According to GLLB-SC, AgO2Y (space group P63/mmc, No. 194) has a theoretical band gap in GLLB-SC of 4.30 eV.

At the GLLB-SC level, GeMgO3 ilmenite shows a theoretical band gap in GLLB-SC of 6.91 eV. In experiments on GeMgO3 (Pbca), the optical gap is 5.68 eV (polycrystal, 295 K, diffuse reflectance).